{"formula": "WCo", "sg": "Pmma", "xc": "PET-OMat-S (machine-learned potential)", "enthalpy of formation [eV atom⁻¹]": 0.05}
{"formula": "CaCoF4", "sg": "Cmmm", "xc": "r2SCAN+U", "electron effective mass mn* (density of states) [m0]": 49, "effective DOS Nc (T = 300 K) [cm⁻³]": 8.7e+21, "energy distance to the next-lowest conduction band with the same spin orientation [eV]": 0.81, "hole effective mass [m0]": 33, "density-of-states mass md* for holes [m0]": 16, "effective density of states in the valence band at room temperature [cm⁻³]": 1.6e+21}
{"formula": "MgHgTe2", "sg": "#115", "xc": "r2SCAN+rVV10", "elastic tensor component C11 [GPa]": 63.1, "elastic tensor component C12 [GPa]": 24.8, "elastic tensor component C13 [GPa]": 35.2, "elastic tensor component C33 [GPa]": 48.5, "elastic tensor component C44 [GPa]": 18.5, "elastic tensor component C66 [GPa]": 7.8}
{"formula": "PdAuNiSn2", "sg": "#156", "case": "-0.5% biaxial strain in the (10-10) plane", "xc": "HSE06", "softest optical mode frequency at q = 0 (negative if unstable) [cm⁻¹]": 60.41}
{"formula": "Ce3In", "sg": "Pm-3m", "case": "neutral In vacancy, In-rich", "xc": "r2SCAN", "formation energy before relaxation [eV]": 3.17, "change in net magnetic moment [Bohr magnetons]": 2.7}
{"formula": "AgInTe2", "sg": "I-42d", "case": "interstitial Ag, in the growth that favours it most", "xc": "r2SCAN+rVV10 with HSE06 band edges", "energy of formation for net charge +1 with the electron chemical potential at the VBM [eV]": 0.19, "energy of formation for net charge 0 with the electron chemical potential at the VBM [eV]": 1.17}
{"formula": "CaIn2S4 (calcium indium sulfide)", "sg": "#66", "case": "Mg(In) center", "xc": "r2SCAN with HSE06 band edges", "remark": "further charges may be stable", "ε(−1/0) − Ev [eV]": 0.62, "Ec − ε(−1/0) [eV]": 2.49}
{"formula": "Sr2MnUO6", "sg": "#14", "case": "at 600 K", "xc": "r2SCAN+U", "50% thermal conductivity accumulation frequency at 100 nm grain size [cm⁻¹]": 59, "90% thermal conductivity accumulation frequency at 100 nm grain size [cm⁻¹]": 476}
{"formula": "BaB2S4", "sg": "#167", "xc": "r2SCAN+rVV10", "maximum phonon frequency [cm⁻¹]": 951, "highest Γ-point LO phonon wavenumber [cm⁻¹]": 951, "⟨ωph⟩ [cm⁻¹]": 342, "Debye temperature from the mean phonon frequency [K]": 655, "largest gap in the phonon spectrum [cm⁻¹]": 333, "E_ZPE [meV atom⁻¹]": 63.5}
{"formula": "SrY2Te4", "sg": "#12", "xc": "r2SCAN", "enthalpy of formation [eV atom⁻¹]": -1.80}
{"formula": "P6/mmm TaB2(10-11) on F-43m NdPdBi(110)", "xc": "r2SCAN+rVV10", "shortest film–substrate distance [angstrom]": 2.21, "interfacial dipole energy [eV]": 0.98}
{"formula": "In2ZrF6", "sg": "#164", "xc": "r2SCAN", "electron effective mass mn* (density of states) [m0]": 1.2, "effective DOS Nc (T = 300 K) [cm⁻³]": 3.2e+19, "energy of the next conduction band above the lowest one [eV]": 1.43, "hole effective mass [m0]": 0.35, "density-of-states mass md* for holes [m0]": 0.60, "effective density of states in the valence band at room temperature [cm⁻³]": 1.2e+19}
{"formula": "Bi6SeO12", "sg": "R-3", "xc": "r2SCAN shifted to the HSE06 gap", "photon energy hν at the 1 per micron onset of direct absorption [eV]": 3.26, "calculated optical absorption onset relative to Eg [eV]": 0.23, "photon energy hν at the 10 per micron onset of direct absorption [eV]": 3.44, "optical absorption coefficient for vertical transitions at a wavelength of 589 nm [per μm]": 0.00, "ideal solar cell efficiency for a 0.5 μm thick absorber with direct absorption only [%]": 2.3}
{"formula": "CaAgSeF", "sg": "#129", "xc": "r2SCAN+SOC", "S_undoped(900 K) with DOS scattering [μV K⁻¹]": -817}
{"formula": "Hg2SeO2F2", "sg": "P2/c", "xc": "r2SCAN+rVV10", "Se-site Vzz [×10²¹ V/m²]": -41.4, "asymmetry parameter of the electric field gradient at Se": 0.78, "O-site Vzz [×10²¹ V/m²]": 14.4, "asymmetry parameter of the electric field gradient at O": 0.62, "magnitude of CQ(O) [MHz]": 8.92, "highest-frequency O NQR line [MHz]": 2.51}
{"formula": "Ba2CaTe3", "sg": "#164", "case": "N(Te) center, site 2d at 1/3 2/3 0.86, in the growth that favours it most", "xc": "r2SCAN+rVV10 with HSE06 band edges", "energy of formation for net charge +2 with the electron chemical potential at the VBM [eV]": 1.91, "energy of formation for net charge +1 with the electron chemical potential at the VBM [eV]": 2.48, "energy of formation for net charge 0 with the electron chemical potential at the VBM [eV]": 3.07, "energy of formation for net charge -1 with the electron chemical potential at the VBM [eV]": 4.10}
{"formula": "SrAl3", "sg": "#194", "xc": "r2SCAN", "bare plasma frequency ωpl [eV]": 3.99, "rms band velocity at the Fermi level [×10⁵ m/s]": 5.60, "interconnect figure of merit ρλ [×10⁻¹⁶ Ω m²]": 18.9, "ħω_p,min [eV]": 3.87, "plasma frequency along the direction where it is highest [eV]": 4.22, "ρ0λ along the best axis [×10⁻¹⁶ Ω m²]": 18.8}
{"formula": "MnPtTeO6", "sg": "#163", "xc": "r2SCAN+U", "enthalpy of formation [eV atom⁻¹]": -1.28}
{"formula": "RbSn2(PO4)3", "sg": "#148", "case": "Sn(i) center, in the growth that favours it most", "xc": "r2SCAN with HSE06 band edges", "remark": "further charges may be stable", "E_form (EF at midgap) [eV]": 1.91}
{"formula": "RhPCl2", "sg": "#156", "xc": "r2SCAN+rVV10", "electron effective mass mn* (density of states) [m0]": 1.1, "effective DOS Nc (T = 300 K) [cm⁻³]": 2.7e+19, "energy of the next conduction band above the lowest one [eV]": 0.92, "hole effective mass [m0]": 2.3, "density-of-states mass md* for holes [m0]": 7.5, "effective density of states in the valence band at room temperature [cm⁻³]": 5.1e+20}
{"formula": "BaNbS4", "sg": "C2/c", "xc": "r2SCAN+rVV10", "interband contribution to ε2 at 0.5 eV": 1.8, "interband contribution to ε2 at 0.75 eV": 0.41, "interband contribution to ε2 at 1 eV": 0.16, "interband contribution to ε2 at 1.25 eV": 3.3, "interband contribution to ε2 at 1.5 eV": 5.6, "interband contribution to ε2 at 2 eV": 3.1}
{"formula": "Li2GeAs2", "sg": "#14", "xc": "r2SCAN", "me* at 19° from the ab-plane normal [m0]": 0.33, "me* (19° from [100]) [m0]": 1.3, "effective mass of electrons along the crystallographic b axis [m0]": 2.0}
{"formula": "In3Ga3Sb2P4", "sg": "#8", "case": "-0.8% biaxial strain in the (001) plane", "xc": "r2SCAN", "V/N [Å3/atom]": 25.3}
{"formula": "M-type LuTaO4", "sg": "C2/c", "xc": "PBEsol", "softest optical mode frequency at q = 0 (negative if unstable) [cm⁻¹]": 102.5, "average electronic part of the relative permittivity": 4.822, "polarization-averaged long-wavelength refractive index": 2.196, "measured": "LuTaO4 (M'-type fergusonite, P2/a, P2/c): electronic permittivity 4.18 (ceramic, 300 K, infrared reflectivity fit)"}